First-principles data

- pyrite-type magnesium ditelluride (Pa-3): r2SCAN+rVV10 modulus of rigidity 26 GPa, Young modulus 66 GPa
- hexagonal La3Rh2PtSn3 (P-62m): DFT (r2SCAN) modulus of rigidity 40.8 GPa, Young modulus 108 GPa, Poisson's ratio (μ) 0.32, ρ_calc 9.31 g cm⁻³, B 101 GPa, A^U 0.08
- GdV6Sn6 (P6/mmm): DFT (r2SCAN) modulus of rigidity 77.3 GPa, Young modulus 180 GPa, Poisson's ratio (μ) 0.16, ρ_calc 7.83 g cm⁻³, B 88.1 GPa, A^U 0.08
- Ta4VMo5 (P4/mmm): DFT (r2SCAN) modulus of rigidity 71.5 GPa, Young modulus 195 GPa, Poisson's ratio (μ) 0.36, ρ_calc 12.9 g cm⁻³, B 239 GPa, A^U 0.87
- La5Sb4As (I4/mmm): r2SCAN+rVV10 modulus of rigidity 35.0 GPa, Young modulus 87.8 GPa, Poisson's ratio (μ) 0.25, ρ_calc 6.18 g cm⁻³, B 59.2 GPa, A^U 1.3
- tetragonal SrCaMnTiO6 (P4mm): r2SCAN+U modulus of rigidity 116 GPa, Young modulus 288 GPa, Poisson's ratio (μ) 0.24, ρ_calc 4.84 g cm⁻³, B 183 GPa, A^U 0.02
- Fe2VO4 (Imma): r2SCAN+U modulus of rigidity 60 GPa, Young modulus 162 GPa
- Mo3S3Br (R-3): r2SCAN+rVV10 modulus of rigidity 28 GPa, Young modulus 72 GPa
- trigonal KScMo2O8 (potassium scandium double molybdate) (P-3m1): DFT (r2SCAN) modulus of rigidity 20 GPa, Young modulus 51 GPa
- hexagonal ZrTiSn (P-62m): DFT (r2SCAN) modulus of rigidity 54.9 GPa, Young modulus 142 GPa, Poisson's ratio (μ) 0.30, ρ_calc 6.83 g cm⁻³, B 117 GPa, A^U 0.93
- CrSnO4 (P21/c): r2SCAN+U modulus of rigidity 107 GPa, Young modulus 278 GPa, Poisson's ratio (μ) 0.29, ρ_calc 6.04 g cm⁻³, B 220 GPa, A^U 1.4
- orthorhombic Fe2(HPO3)F2 (Pnma): r2SCAN+U modulus of rigidity 36.1 GPa, Young modulus 93.7 GPa, Poisson's ratio (μ) 0.30, ρ_calc 3.76 g cm⁻³, B 74.5 GPa, A^U 0.42
- monoclinic ZrNbNiP (P2_1/m): DFT (r2SCAN) modulus of rigidity 103 GPa, Young modulus 261 GPa, Poisson's ratio (μ) 0.27, ρ_calc 7.32 g cm⁻³, B 190 GPa, A^U 0.22
- tetragonal ErCu2Si2 (I4/mmm): DFT (r2SCAN) modulus of rigidity 80.4 GPa, Young modulus 200 GPa, Poisson's ratio (μ) 0.24, ρ_calc 7.62 g cm⁻³, B 129 GPa, A^U 0.15
- cubic CuMg31O32 (Pm-3m): DFT (r2SCAN) modulus of rigidity 110 GPa, Young modulus 269 GPa, Poisson's ratio (μ) 0.23, ρ_calc 3.71 g cm⁻³, B 163 GPa, A^U 0.85
- Cu3SbSe4 (P-43m): DFT (r2SCAN) modulus of rigidity 21.4 GPa, Young modulus 57.9 GPa, Poisson's ratio (μ) 0.35, ρ_calc 5.76 g cm⁻³, B 65.6 GPa, A^U 0.56; vs observed: Cu3SbSe4 (I-42m): shear modulus = 19 GPa (298 K), Young's modulus = 53 GPa (298 K), Poisson's ratio = 0.3 (polycrystal, 96.6% dense, 295 K, from measured sound velocities), density = 6 g/cm³ (298 K, pycnometric)
- Mg4WO5 (I4/m): r2SCAN+U modulus of rigidity 99 GPa, Young modulus 250 GPa
- MgVO2 (P4/mmm): r2SCAN+U modulus of rigidity 120 GPa, Young modulus 293 GPa
- hexagonal U2Co3Ge (P6_3/mmc): DFT (r2SCAN) modulus of rigidity 71 GPa
- rhombohedral Bi2InTe4 (R-3m): r2SCAN+rVV10 modulus of rigidity 14 GPa, Young modulus 37 GPa
- LiLa4ScTiO10 (P21): DFT (r2SCAN) modulus of rigidity 65 GPa, Young modulus 159 GPa
- L12 LaTl3 (Pm-3m): DFT (r2SCAN) modulus of rigidity 21.6 GPa, Young modulus 56.6 GPa, Poisson's ratio (μ) 0.31, ρ_calc 10.9 g cm⁻³, B 50.4 GPa, A^U 0.16
- Cs2Te2S (Pnma): DFT (r2SCAN) modulus of rigidity 6 GPa, Young modulus 15 GPa
- orthorhombic Ba2SrBiO5 (Cmc2_1): DFT (r2SCAN) modulus of rigidity 30.4 GPa, Young modulus 79.7 GPa, Poisson's ratio (μ) 0.31, ρ_calc 6.58 g cm⁻³, B 66.2 GPa, A^U 0.54